Computed values

Formula & Symmetry & System & Theory & Result & measured \\
\hline
As1 Au1 Sr2 & #225 & element: Sr & a learned potential, harmonic, on a structure that the potential relaxed and DFT didn't & ratio of the lowest phonon gap's upper edge to its lower (1 if there is no gap) by a learned potential 1.27; zero-point energy by a learned potential 17.6 meV per atom; vibrational entropy at 298 K by a learned potential 188.4 J/(mol K); mean frequency of Sr's vibrations by a learned potential 107 cm⁻¹; root-mean-square displacement of Sr along one axis at 298 K by a learned potential 0.107 Å & - \\
L12 NbRh3 & - & - & PBEsol, quasi-harmonic to first order, at constant pressure & heat capacity at constant pressure at 300 K by PBEsol 96.8 J/(mol K) & - \\
rock-salt TaC & #225 & pressure: 2.5 GPa & PET-OMAD-S (machine-learned potential) & mean linear thermal expansion coefficient at 300 K 6.280 10⁻⁶/K; mean Grüneisen parameter at 300 K 2.142; heat capacity at constant pressure at 300 K 37.00 J/(mol K); entropy at 298.15 K 46.72 J/(mol K) & TaC (B1, Fm-3m) at ambient pressure: heat capacity 36.8 J/(mol K) (298 K); TaC (Fm-3m) at ambient pressure: linear thermal expansion coefficient 6.3 10⁻⁶/K (mean), standard entropy 10.1 cal/(mol K) (298 K) \\
N2 Zr1 & #140 & - & PBEsol, harmonic & ratio of the lowest phonon gap's upper edge to its lower (1 if there is no gap) by PBEsol 1.32; zero-point energy by PBEsol 83.6 meV per atom; vibrational entropy at 298 K by PBEsol 41.1 J/(mol K) & - \\
AlB2-type ZrB2 & P6/mmm & at 10 GPa & PBEsol & lowest optical phonon at the zone centre (negative if imaginary) 485.5 cm⁻¹; mean linear thermal expansion coefficient at 300 K 3.882 10⁻⁶/K; thermal expansion coefficient across the c axis at 300 K 3.312 10⁻⁶/K; thermal expansion coefficient along the c axis at 300 K 5.020 10⁻⁶/K; mean Grüneisen parameter at 300 K 1.279; heat capacity at constant pressure at 300 K 46.41 J/(mol K) & ZrB2 (AlB2 type, P6/mmm) at ambient pressure: heat capacity 48.37 J/(mol K) (298 K); ZrB2 (P6/mmm) at ambient pressure: linear thermal expansion coefficient 5.9 10⁻⁶/K (along c, 300 K, high-temperature X-ray powder diffraction); ZrB2 (hexagonal, P6/mmm) at ambient pressure: linear thermal expansion coefficient 6.9 10⁻⁶/K (293 to 1273 K), linear thermal expansion coefficient 6.8 10⁻⁶/K (in the basal plane, 298 to 1273 K) \\
RbCdSb & P63/mmc & element: Rb & PBEsol, harmonic & ratio of the lowest phonon gap's upper edge to its lower (1 if there is no gap) by PBEsol 1.09; zero-point energy by PBEsol 15.4 meV per atom; vibrational entropy at 298 K by PBEsol 155.1 J/(mol K); mean frequency of Rb's vibrations by PBEsol 62 cm⁻¹; mean force constant of Rb by PBEsol 21 N/m; root-mean-square displacement of Rb along one axis at 0 K by PBEsol 0.0582 Å & - \\
Au2 La1 Si2 & #139 & element: Au & PBEsol, harmonic & ratio of the lowest phonon gap's upper edge to its lower (1 if there is no gap) by PBEsol 1.1; zero-point energy by PBEsol 29.8 meV per atom; vibrational entropy at 298 K by PBEsol 188.5 J/(mol K); mean frequency of Au's vibrations by PBEsol 91 cm⁻¹; mean force constant of Au by PBEsol 137 N/m; root-mean-square displacement of Au along one axis at 0 K by PBEsol 0.0351 Å & - \\
zircon-type LuPO4 & I41/amd & - & PET-OMAD-S (machine-learned potential) & mean linear thermal expansion coefficient at 300 K -1.224 10⁻⁶/K; thermal expansion coefficient across the c axis at 300 K -0.440 10⁻⁶/K; thermal expansion coefficient along the c axis at 300 K -2.792 10⁻⁶/K; mean Grüneisen parameter at 300 K -0.162; heat capacity at constant pressure at 300 K 103.98 J/(mol K); entropy at 298.15 K 110.94 J/(mol K) & linear thermal expansion coefficient 6.2 10⁻⁶/K (zircon, 293 to 1273 K, dilatometer), linear thermal expansion coefficient 6 10⁻⁶/K (in the basal plane, 298 to 1273 K, high-temperature powder XRD), linear thermal expansion coefficient 7.2 10⁻⁶/K (along c, 298 to 1273 K, high-temperature powder XRD), heat capacity 99.72 J/(mol K) (298.15 K, fit to adiabatic and drop calorimetry), standard entropy 99.72 J/(mol K) (298.15 K, adiabatic calorimetry) \\
AuCu3-type ScIn3 & #221 & - & PBEsol & lowest optical phonon at the zone centre (negative if imaginary) 90.17 cm⁻¹; mean linear thermal expansion coefficient at 300 K 19.09 10⁻⁶/K; mean Grüneisen parameter at 300 K 2.030; heat capacity at constant pressure at 300 K 101.72 J/(mol K); entropy at 298.15 K 170.08 J/(mol K) & - \\
inverse perovskite Ca3NTl & - & - & PBEsol & lowest optical phonon at the zone centre (negative if imaginary) 89.21 cm⁻¹; mean linear thermal expansion coefficient at 300 K 14.55 10⁻⁶/K; mean Grüneisen parameter at 300 K 1.367; heat capacity at constant pressure at 300 K 120.45 J/(mol K); entropy at 298.15 K 175.25 J/(mol K) & - \\
Os4 Ra1 Sb12 & #204 & - & PBEsol, quasi-harmonic to first order, at constant pressure, with the electrons' part, if any & heat capacity at constant pressure at 300 K by PBEsol 422 J/(mol K) & - \\
CsAgCl2 & P4/nmm & - & PBEsol, quasi-harmonic to first order, at constant pressure, with the electrons' part, if any & heat capacity at constant pressure at 300 K by PBEsol 104.8 J/(mol K) & - \\
ordered TaAs0.25P0.75 & #5 & - & PET-OMAD-S (machine-learned potential) & mean linear thermal expansion coefficient at 300 K 5.976 10⁻⁶/K; mean Grüneisen parameter at 300 K 1.514; heat capacity at constant pressure at 300 K 44.54 J/(mol K); entropy at 298.15 K 53.28 J/(mol K) & - \\
Au1 Nb1 Zn1 & #194 & - & PET-MAD, harmonic, on a structure that the potential relaxed and DFT didn't & ratio of the lowest phonon gap's upper edge to its lower (1 if there is no gap) by a learned potential 1.07; zero-point energy by a learned potential 24.7 meV per atom; vibrational entropy at 298 K by a learned potential 116.1 J/(mol K) & - \\
Cu2 In2 S6 Si1 & #9 & - & self-consistent phonons (a learned potential corrected by r2SCAN, on DFT's structure as the potential relaxed it when warm) & temperature from which it is stable by SCPH in a potential corrected to r2SCAN 0.0 K; static frequency of the softest mode that doubles the cell at 300 K by SCPH in a potential corrected to r2SCAN 32 cm⁻¹; static frequency of the lowest optical mode at Γ at 300 K by SCPH in a potential corrected to r2SCAN 39 cm⁻¹; static frequency of the lowest optical mode at Γ, if it's polar, at 300 K by SCPH in a potential corrected to r2SCAN 39 cm⁻¹; lowest static frequency in the superlattice at 300 K by SCPH in a potential corrected to r2SCAN 32 cm⁻¹; vibrational entropy at 300 K by SCPH in a potential corrected to r2SCAN 349 J/(mol K) & - \\
anatase TiO2 & - & - & PET-OMAD-S (machine-learned potential) & lowest optical phonon at the zone centre (negative if imaginary) 124.6 cm⁻¹; mean linear thermal expansion coefficient at 300 K 6.416 10⁻⁶/K; mean Grüneisen parameter at 300 K 1.272; heat capacity at constant pressure at 300 K 56.61 J/(mol K); entropy at 298.15 K 52.50 J/(mol K) & linear thermal expansion coefficient 5.78 10⁻⁶/K (298.15 K, synchrotron powder X-ray diffraction), heat capacity 55.32 J/(mol K) (298.15 K, evaluated compilation), standard entropy 50 J/(mol K) (anatase, 298.15 K); TiO2 (rutile, P42/mnm): Grüneisen parameter 1.72 (298 K, thermal, from Hill average bulk modulus, ultrasonic pulse) \\
Cu5 Na1 S3 & #182 & - & a learned potential, quasi-harmonic to first order, at constant pressure, on a structure that the potential relaxed and DFT didn't & heat capacity at constant pressure at 300 K by a learned potential 215.1 J/(mol K) & - \\
Se2 Tl1 Y1 & #166 & - & PET-MAD, harmonic (on a structure that the potential relaxed and DFT didn't) & ratio of the lowest phonon gap's upper edge to its lower (1 if there is no gap) by a learned potential 1; zero-point energy by a learned potential 19.4 meV per atom; vibrational entropy at 298 K by a learned potential 184.4 J/(mol K); harmonic heat capacity at 298 K by a learned potential 97.2 J/(mol K) & - \\
Ge & - & - & PET-OMAD-S (machine-learned potential) & mean linear thermal expansion coefficient at 300 K 5.208 10⁻⁶/K; mean Grüneisen parameter at 300 K 0.586; heat capacity at constant pressure at 300 K 23.24 J/(mol K); entropy at 298.15 K 32.96 J/(mol K) & linear thermal expansion coefficient 5.75 10⁻⁶/K (300 K, handbook value), Grüneisen parameter 0.72 (at normal volume (V/V0 = 1)), heat capacity 22.5 J/(mol K) (diamond, 273 to 373 K), standard entropy 31.1 J/(mol K) (298.15 K, evaluated compilation) \\
ordered Ga0.25Al0.75 & #221 & - & PBEsol, quasi-harmonic to first order, at constant pressure & heat capacity at constant pressure at 300 K by PBEsol 24.8 J/(mol K) & - \\
Ti6AlGeH2 & Fm-3m & double counting: fixed, kelvin: 600 & PBEsol+DMFT at 600 K with a fixed double counting & magnetic ions' share of the states at the poorer edge of the gap by DMFT, taken as 0 if there is no gap or a wide band sets it 0.0 %; electronic heat capacity coefficient by DMFT 43 mJ/(mol K²) & - \\
Hf2CN & P4/mmm & - & PET-OMAD-S (machine-learned potential) & lowest optical phonon at the zone centre (negative if imaginary) 150.4 cm⁻¹; mean linear thermal expansion coefficient at 300 K 6.603 10⁻⁶/K; thermal expansion coefficient across the c axis at 300 K 6.802 10⁻⁶/K; thermal expansion coefficient along the c axis at 300 K 6.204 10⁻⁶/K; mean Grüneisen parameter at 300 K 1.804; heat capacity at constant pressure at 300 K 77.64 J/(mol K) & - \\
Ir1 Ru1 & #164 & - & PBEsol & entropy at 298.15 K 62.42 J/(mol K) & - \\
Lu1 Ru1 & #221 & - & PET-OMAD-S (machine-learned potential) & mean linear thermal expansion coefficient at 300 K 9.925 10⁻⁶/K; mean Grüneisen parameter at 300 K 1.728; heat capacity at constant pressure at 300 K 49.18 J/(mol K); entropy at 298.15 K 79.74 J/(mol K) & - \\
Au1 Ga1 O2 & #194 & - & PBEsol & lowest optical phonon at the zone centre (negative if imaginary) 50.35 cm⁻¹; mean linear thermal expansion coefficient at 300 K 7.841 10⁻⁶/K; thermal expansion coefficient across the c axis at 300 K 9.304 10⁻⁶/K; thermal expansion coefficient along the c axis at 300 K 4.916 10⁻⁶/K; mean Grüneisen parameter at 300 K 1.430; heat capacity at constant pressure at 300 K 80.88 J/(mol K) & - \\
Ti4C3N & Pm-3m & - & PBEsol & mean linear thermal expansion coefficient at 300 K 5.980 10⁻⁶/K; mean Grüneisen parameter at 300 K 1.688; heat capacity at constant pressure at 300 K 139.92 J/(mol K); entropy at 298.15 K 100.96 J/(mol K) & - \\
Be3 Co2 Ni1 & #63 & element: Ni & a learned potential, harmonic, on a structure that the potential relaxed and DFT didn't & ratio of the lowest phonon gap's upper edge to its lower (1 if there is no gap) by a learned potential 1.68; zero-point energy by a learned potential 66.2 meV per atom; vibrational entropy at 298 K by a learned potential 105.0 J/(mol K); mean frequency of Ni's vibrations by a learned potential 226 cm⁻¹; root-mean-square displacement of Ni along one axis at 298 K by a learned potential 0.060 Å & - \\
sodalite-type Ca4Al6O13 & - & - & a learned potential, harmonic, at constant volume, on a structure that the potential relaxed and DFT didn't & harmonic heat capacity at 298 K by a learned potential 396 J/(mol K) & - \\
Bi2 Hg1 Pb2 Te5 & #164 & - & r2SCAN+rVV10, harmonic & ratio of the lowest phonon gap's upper edge to its lower (1 if there is no gap) by r2SCAN 1; zero-point energy by r2SCAN 13.3 meV per atom; vibrational entropy at 298 K by r2SCAN 546 J/(mol K) & - \\
C3 Ge5 & #215 & - & PET-OMAD-S (machine-learned potential) & mean linear thermal expansion coefficient at 300 K 5.351 10⁻⁶/K; mean Grüneisen parameter at 300 K 0.957; heat capacity at constant pressure at 300 K 153.76 J/(mol K); entropy at 298.15 K 156.40 J/(mol K) & - \\
ilmenite-type MgGeO3 & #148 & pressure: 8 GPa & PET-OMAD-S (machine-learned potential) & lowest optical phonon at the zone centre (negative if imaginary) 203.3 cm⁻¹; mean linear thermal expansion coefficient at 300 K 6.371 10⁻⁶/K; mean Grüneisen parameter at 300 K 1.284; heat capacity at constant pressure at 300 K 87.70 J/(mol K); entropy at 298.15 K 67.55 J/(mol K) & MgGeO3 (R-3) at ambient pressure: linear thermal expansion coefficient 7.77 10⁻⁶/K (333 K, X-ray powder diffraction); MgGeO3 (phase not stated) at ambient pressure: standard entropy 70.5 J/(mol K) (298 K) \\
shandite (Ni3Pb2S2) & - & - & PET-OMAD-S (machine-learned potential) & lowest optical phonon at the zone centre (negative if imaginary) 46.21 cm⁻¹; mean linear thermal expansion coefficient at 300 K 18.65 10⁻⁶/K; thermal expansion coefficient across the c axis at 300 K -0.482 10⁻⁶/K; thermal expansion coefficient along the c axis at 300 K 56.91 10⁻⁶/K; mean Grüneisen parameter at 300 K 1.639; heat capacity at constant pressure at 300 K 167.79 J/(mol K) & - \\